Within HSE06, Li8N2Po (space group I41md) is found to have a computed minimum direct band gap of 2.75 eV, a computed band gap with SOC of 2.44 eV and a computed direct band gap with SOC of 2.44 eV.

CaGdCuS3 (space group Cmcm) was studied in r²SCAN, where its computed minimum direct band gap equals 1.67 eV.

hexagonal RbZnF3 (space group P63/mmc) was studied in HSE06, where its computed minimum direct band gap equals 6.74 eV and its computed band gap with SOC equals 6.73 eV.

As measured, Sb2Te2Se (R-3m) has a band gap of 0.34 eV (296 K, optical transmission). Within HSE06, tetradymite-type Sb2Te2Se is found to have a computed minimum direct band gap of 0.35 eV and a computed band gap with SOC of 0.00 eV.

Within HSE06, Ac2N2Te (space group C2/c) is found to have a computed minimum direct band gap of 1.71 eV, a computed band gap with SOC of 1.34 eV and a computed direct band gap with SOC of 1.71 eV.

Within HSE06, Tm10S19 (space group P42/n) (remark: 4f levels left out) is found to have a computed minimum direct band gap of 1.25 eV.

Within HSE06, YRhTe (space group F-43m) is found to have a computed minimum direct band gap of 0.97 eV.

C6H5Cl2NO (space group P21/c) was studied in HSE06, where its computed minimum direct band gap equals 3.11 eV and its computed band gap with SOC equals 3.06 eV.